Computed values

[r²SCAN] Sn3Ni (P63/m): incompressibility = 65 GPa
[r²SCANh] Ti2SnC MAX phase (P63/mmc): incompressibility = 148 GPa [experimental value: bulk modulus 152 GPa (211 MAX phase, hexagonal, powder, 300 K, high-pressure synchrotron XRD in DAC)]
[r²SCAN] Sc2BaF8 (C2/m): incompressibility = 110 GPa
[GGA-PBEsol] Pt4ThSi (P6/mmm): incompressibility = 209 GPa
[r²SCAN] Zr4InSbN2 (P-6m2): incompressibility = 142 GPa
[r²SCAN] AuCuPd2Sc4 (R-3m): incompressibility = 113 GPa
[r²SCAN+rVV10] VInTe2O8 (P21/c): incompressibility = 51 GPa
[r²SCAN] Pt2PdSc4 (R-3m): incompressibility = 117 GPa
[r²SCAN] In2Te (P-3m1): incompressibility = 20 GPa
[PET-OMat-S (machine-learned potential)] Co2SrB2 (Fddd): incompressibility = 135 GPa
[r²SCAN] Bi2Pd5Sb2 (C2/m): incompressibility = 83 GPa
[r²SCAN+rVV10] Hf6CO (P-31c): incompressibility = 155 GPa
[r²SCAN] ZnNiTh2Ge2 (Pmm2): incompressibility = 113 GPa
[MACE-MPA-0 (machine-learned potential)] MoVAs2 (P-3m1): incompressibility = 168 GPa
[PET-OMat-S (machine-learned potential)] Al2Ni2PtCu (Amm2): incompressibility = 162 GPa
[PET-OMAD-S (machine-learned potential)] AlScMgTe4 (I-4): incompressibility = 24 GPa
[r²SCAN] TiCrMnAl (F-43m): incompressibility = 140 GPa
[r²SCAN+rVV10] ZnLa2S4 (Pnma): incompressibility = 60 GPa
[SCAN] rock-salt SrSe (Fm-3m): incompressibility = 48 GPa [experimental value: bulk modulus 45 GPa (powder, high-pressure X-ray diffraction)]
[optB86b-vdW, under hydrostatic pressure] 2H-SnS2 (P-3m1): incompressibility = 25 GPa [experimental value: bulk modulus 29 GPa (berndtite, single crystal, linear P-V fit to 5 GPa, static compression)]
[GGA-PBEsol] CdCaNaAs (F-43m): incompressibility = 38 GPa
[r²SCAN] Mo2W4Ta3 (P-3m1): incompressibility = 270 GPa
[r²SCAN+D4] Sb3SeS3 (P-1): incompressibility = 14 GPa
[r²SCAN] MnCr7Si16 (P4/mmm): incompressibility = 211 GPa
[r²SCAN+rVV10] ordered SrMg0.5Hg0.5Sn (P3m1): incompressibility = 40 GPa
[r²SCAN+rVV10] ThOTe (P4/nmm): incompressibility = 86 GPa
[r²SCAN] Sn7Ag2Ca6 (C2/m): incompressibility = 46 GPa
[r²SCAN+rVV10] ordered Ge0.125Si0.875 (P-43m): incompressibility = 96 GPa
[r²SCAN] PtIr3Mg2Ge4 (P-4m2): incompressibility = 155 GPa
[r²SCAN] Zn2PtIrCo2Ti2 (P-4m2): incompressibility = 191 GPa
[HSE] In3Ti2 (P4/m): incompressibility = 98 GPa
[r²SCAN] AuNiRb2O4 (Amm2): incompressibility = 35 GPa